First-principles data

crystal; space group; theory; remark; mean atomic volume [A^3/atom]; measured
BeAl2C2; I-42d; r²SCAN; -; 10.0; -
Mo3CuAl2; Amm2; r²SCAN; doubtful: it relaxed to a cell whose proportions differ from the given one's by over 8%; 14.7; -
SrLaCuAlO5; Pbcm; r²SCAN; -; 13.2; -
PtTe5; P21/m; r²SCAN; -; 33.3; -
Zr4Rh7Ge6; Im-3m; r²SCAN; -; 15.9; -
Mo3Rh2Ni; P-6m2; HSE; -; 13.9; -
Sr2Ga3Al4Si; P-4m2; GGA-PBEsol; -; 20.7; -
L12 Cu3Al; Pm-3m; r²SCAN; -; 12.1; -
PbO; P4/nmm; r²SCAN+rVV10; -; 18.4; volume = 19.83 Å³/atom (295 K, diffraction)
LuYO2(O2); Cm; r²SCAN; -; 12.5; -
MnFe15; Pm-3m; MACE-MPA-0 (machine-learned potential); -; 11.8; -
MnRu2Li; Fm-3m; r²SCAN; "not the ground state; doubtful"; 12.7; -
Mg2NiCd; Fm-3m; MACE-MPA-0 (machine-learned potential); -; 17.3; -
NaAlGe2P4; Pc; r²SCAN; -; 22.0; -
NaTlUBr6; P-31c; r²SCAN+U; -; 37.7; -
YPtAuZn; R3m; r²SCAN; -; 19.5; -